Computed values

rev-vdW-DF2 predicts that CNNbO3 (Pc, No. 7) has an atomic volume of 15 Å³/atom.
r2SCAN predicts that Chevrel-phase Mo6S8Tl has an atomic volume of 20 Å³/atom.
RPBE gives sphalerite SeZn (-1% (111) biaxial strain) an atomic volume of 25 Å³/atom. As measured, unstrained SeZn (F-43m) has a volume of 22.76 Å³/atom (diffraction).
r2SCAN gives LuPt2In (Fm-3m) an atomic volume of 19 Å³/atom.
r2SCAN gives NiPSc (P-6m2, No. 187) an atomic volume of 15 Å³/atom.
r2SCAN+rVV10 gives Cs2I5LiPd (P4/mmm, No. 123) an atomic volume of 40 Å³/atom.
MACE-MPA-0 (machine-learned potential) gives CdHgTe3Zn (Imm2, No. 44) an atomic volume of 34 Å³/atom.
vdW-DF-C09 predicts that chalcopyrite AgGaSe2 has an atomic volume of 25 Å³/atom. As measured, AgGaSe2 (I-42d) has a volume of 24.42 Å³/atom (diffraction).
r2SCAN+rVV10 predicts that Au3TeI (P21/m) has an atomic volume of 30 Å³/atom.
r2SCAN predicts that Na3PS4 (I-43m) has an atomic volume of 21 Å³/atom. Measurements on Na3PS4 (P-421c) find a volume of 21.44 Å³/atom (300 K, diffraction).
LDA gives F2KLi (P4/mmm, No. 123) an atomic volume of 14 Å³/atom.
r2SCAN gives TbSb (Fm-3m) an atomic volume of 30 Å³/atom. When it is measured, the volume is 29.52 Å³/atom (diffraction).
r2SCAN predicts that As2Ga2SeSn (R3m, No. 160) has an atomic volume of 25 Å³/atom.
r2SCAN predicts that La3Ni2Pd2Zn4 (Immm) (no spin) has an atomic volume of 20 Å³/atom.
r2SCAN+U predicts that AlCl6Cs2Na (Fm-3m, No. 225) has an atomic volume of 27 Å³/atom.
RPBE predicts that cubic AlP has an atomic volume of 21 Å³/atom.
r2SCAN+rVV10 predicts that CsCu4Sb2 (R-3m) has an atomic volume of 22 Å³/atom.
HSE06 gives BeO3Zn2 (Cmc2_1, No. 36) an atomic volume of 10 Å³/atom.
r2SCAN predicts that O9Ti2V2 (R-3m, No. 166) has an atomic volume of 20 Å³/atom.
r2SCAN gives LuO4Ta (P2_1, No. 4) an atomic volume of 12 Å³/atom. Experimentally, LuO4Ta (P2/c) has a volume of 11.92 Å³/atom (diffraction).
r2SCAN+rVV10 predicts that Bi2Pb2RaSb2 (R-3m, No. 166) has an atomic volume of 37 Å³/atom.
PET-MAD-S 1.6 (machine-learned potential) predicts that diamond cubic Si (Fd-3m) (at 3 GPa) has an atomic volume of 20 Å³/atom. In experiments on Si (Fd-3m) at ambient pressure, the volume is 20.02 Å³/atom (298 K, diffraction).
r2SCAN gives Hf2N3V (P-3m1, No. 164) an atomic volume of 11 Å³/atom.
PBE0 gives F5RbTl4 (I-4, No. 82) an atomic volume of 23 Å³/atom.
PBE+D4 gives N2Sr2Zn (I4/mmm, No. 139) (at 5 gigapascals) an atomic volume of 18 Å³/atom. Experimentally, N2Sr2Zn (I4/mmm) at ambient pressure has a volume of 19.24 Å³/atom (diffraction).
PBEsol gives ScGaN2 (R-3m) (-1% biaxial strain in the (0001) plane) an atomic volume of 10 Å³/atom.
LDA gives AlIn2N3 (P-3m1, No. 164) an atomic volume of 11 Å³/atom.
r2SCAN gives face-centered cubic Au (at 2 gigapascals) an atomic volume of 17 Å³/atom. Experimentally, Au (Fm-3m) at ambient pressure has a volume of 16.88 Å³/atom (293 K, diffraction).
PBEsol gives NbW4 (Fmmm) an atomic volume of 16 Å³/atom.
MACE-MPA-0 (machine-learned potential) gives cubic CdSe (F-43m, No. 216) (-0.8% strain applied along the [001] axis) an atomic volume of 30 Å³/atom. When unstrained CdSe (P63mc) is measured, the volume is 28.05 Å³/atom (diffraction).
PBE+D3(BJ) gives SSeZr (C2/m, No. 12) an atomic volume of 23 Å³/atom.
PBE predicts that LiMgPt2 (P6_3/mmc, No. 194) has an atomic volume of 15 Å³/atom.